Simulation summary

rev-vdW-DF2 gives Rb2PdAsP (space group P2_1/m) a volume per atom of 29.6 A^3/atom.
r2SCAN gives Cu2AuIn4 (space group R-3m) a volume per atom of 20.6 A^3/atom.
r2SCAN predicts that Sc4Co2GaGe (space group P4/mmm) has a volume per atom of 17.3 A^3/atom.
PBE0 gives strontium aluminate (space group P2_1/m) a volume per atom of 11.1 A^3/atom. Experimentally, SrAl2O4 (P21) has a volume of 13.71 Å³/atom (diffraction).
PET-OMAD-S (machine-learned potential) gives Li3MoO3F3 (space group R3) (pressure: 4.5 GPa) a volume per atom of 9.6 A^3/atom.
r2SCAN predicts that Ti3Ga (space group Pm-3m) has a volume per atom of 16.1 A^3/atom. In the lab, Ti3Ga (P63/mmc) shows a volume of 16.54 Å³/atom (diffraction).
PBEsol predicts that HfCuSn (space group P6_3mc) has a volume per atom of 17.9 A^3/atom.
PBEsol gives Os2Ni9As (space group P4/mmm) a volume per atom of 11.2 A^3/atom.
r2SCAN gives a random alloy of Ba2LaRu0.75Bi0.25O6 (space group P-1) a volume per atom of 16.0 A^3/atom.
r²SCAN+D3(BJ) predicts that bcc SF6 (space group Im-3m) (at 6 GPa) (remark: doubtful: the pseudopotential, basis or grid may have caused an error) has a volume per atom of 11.1 A^3/atom. In experiments on SF6 (C2/m) at ambient pressure, the volume is 12.64 Å³/atom (diffraction).
r²SCAN+U predicts that Sr4CoRe2O12 (space group R-3m) has a volume per atom of 12.5 A^3/atom.
r²SCAN+rVV10 predicts that NaTl2SnBr5 (space group Cmc2_1) has a volume per atom of 32.7 A^3/atom.
r2SCAN predicts that La2RhZn6 (space group P-3m1) has a volume per atom of 19.2 A^3/atom.
HSE06 predicts that Be3ZnSe4 (space group P-43m) (pressure: 5 GPa) has a volume per atom of 17.4 A^3/atom.
PET-OMat-S (machine-learned potential) gives AgCuMgSiSe4 (space group I-4) a volume per atom of 24.0 A^3/atom.
LDA gives CaAl2As2 (space group R-3m) a volume per atom of 22.4 A^3/atom.